## tetragonal Ti2IrPdCu2Al2 (space group P-4m2, no. 115)
r²SCAN results
ε″ (interband, 3 eV): 12
ε″ (interband, 5 eV): 13

## (110) cubic ScFe4Al surface (space group F-43m, no. 216), terminated by 2 Fe over ScFe2Al
r²SCAN results
work function Φ: 3.70 eV

## rhombohedral Zr3Co8Ir (space group R3m, no. 160)
r²SCAN results
logarithmic volume derivative of the magnetic moment: 1.02
modulus of hydrostatic compression: 181 GPa

## cubic VAl12 (space group Im-3, no. 204)
PBEsol results
theoretical band gap: 0.00 eV

## monoclinic BeSb2 (space group C2/c, no. 15)
r²SCAN+rVV10 results
n(Sb 5s) per atom summed over filled states: 1.4
VBM-referenced center of mass of the occupied Sb 5s partial DOS: -9.77 eV
n(Sb 5p) per atom summed over filled states: 3.2
VBM-referenced center of mass of the occupied Sb 5p partial DOS: -3.17 eV

## hexagonal ScSe (scandium monoselenide) (space group P6_3mc, no. 186)
rSCAN results
volume: 27.2 A^3/atom
lab value: ScSe (Fm-3m): volume = 20.09 Å³/atom (diffraction)

## tetragonal LiThBiS (space group P4/nmm, no. 129)
r²SCAN results
mn* parallel to the (001) plane: 0.31 m0

## orthorhombic Na3Ca2NbO6 (space group Fddd, no. 70)
HSE06 results
theoretical band gap: 5.32 eV

## cubic Pd2Cm2O7 (space group Fd-3m, no. 227)
HSE06 results
theoretical band gap: 1.52 eV

## V2Co3Pt4 (space group C2/m)
r²SCAN results
magnitude of the spin contribution to the vanadium magnetic moment in the presence of SOC: 0.84 Bohr magnetons
magnitude of the spin contribution to the cobalt magnetic moment in the presence of SOC: 1.94 Bohr magnetons
magnitude of the spin contribution to the platinum magnetic moment in the presence of SOC: 0.15 Bohr magnetons
net spin moment with SOC: 4.23 μB per formula unit

## TaSbO5 (space group C2/c), holes
r²SCAN + spin-orbit coupling results
peak thermoelectric power factor per relaxation time at 300 K: 6.5 ×10¹⁰ W/(m K² s)
peak thermoelectric power factor per relaxation time at 600 K: 19 ×10¹⁰ W/(m K² s)
peak thermoelectric power factor per relaxation time at 900 K: 32 ×10¹⁰ W/(m K² s)

## tetragonal MgZn2Ga2 (space group I4/mmm, no. 139)
r²SCAN results
ε1 at 633 nm: -9.9
imaginary part of the dielectric function at 633 nm: 46

## monoclinic KNiAl2(PO4)3·2H2O (space group C2/c, no. 15)
HSE06 results
theoretical band gap: 6.05 eV

## In7GaAs8 (space group Cmm2)
LDA results
theoretical energy gap between occupied and unoccupied states: 0.000 eV

## monoclinic ordered In0.375Ga0.625As0.875Sb0.125 (space group Pm, no. 6)
PBEsol results
remark: doubtful
absorption index k at 589 nm: 1.503

## Sc3Pd12Sb (space group P4/mmm)
r²SCAN results
wavelength of the reflectance dip: 690 nm
reflectivity at the dip wavelength: 51 %

## Hf2VCN2 (space group Imm2)
PBEsol results
remark: not the ground state; doubtful
volume: 10.8 A^3/atom

## hexagonal Ba3Ir(CN)3 (space group P6_3/m, no. 176), free carriers (electrons)
HSE06 + spin-orbit coupling results
peak thermoelectric power factor per relaxation time at 300 K: 3.8 ×10¹⁰ W/(m K² s)
peak thermoelectric power factor per relaxation time at 600 K: 11 ×10¹⁰ W/(m K² s)
peak thermoelectric power factor per relaxation time at 900 K: 19 ×10¹⁰ W/(m K² s)

## orthorhombic AgCu2Al4 (space group Cmmm, no. 65), same cell size and shape as RhCu2Al4
HSE06 results
theoretical band gap: 0.00 eV

## monoclinic ZnFeSi2O6 (space group C2/c, no. 15)
r²SCAN+U results
volume: 11.3 A^3/atom

## Au7Zn5 (space group C2/m)
r²SCAN results
worst-axis resistivity scaling figure of merit ρ0 × λ: 12.9 ×10⁻¹⁶ Ω m²

## orthorhombic Sr3In2Si2 (space group Immm, no. 71)
r²SCAN results
mean Bader charge on strontium atoms: 1.35 e
mean Bader charge on indium atoms: -0.58 e
mean Bader charge on silicon atoms: -1.45 e

## monoclinic Mg2FeO3 (space group Cm, no. 8)
r²SCAN+U results
11 component of the elastic stiffness tensor in Voigt notation: 299 GPa
12 component of the elastic stiffness tensor in Voigt notation: 100 GPa
13 component of the elastic stiffness tensor in Voigt notation: 94.6 GPa
22 component of the elastic stiffness tensor in Voigt notation: 328 GPa
23 component of the elastic stiffness tensor in Voigt notation: 93.1 GPa
33 component of the elastic stiffness tensor in Voigt notation: 330 GPa

## tetragonal ordered AlSb0.5As0.5 (space group P-4m2, no. 115), manganese atom occupying an aluminum lattice site (Mn_{Al})
HSE06 results
remark: further charges may be stable
ZPL energy for electron capture by the 0 charge state: 0.86 eV
Franck–Condon shift for electron capture at charge 0: 0.18 eV
average phonon energy for electron capture in charge state 0: 35 meV
lower limit on the Huang–Rhys factor for electron capture by a center of charge 0: 5.0
classical CC-diagram barrier to nonradiative electron trapping by a defect of charge 0: 0.66 eV
vertical emission energy for radiative electron capture by the 0 state: 0.68 eV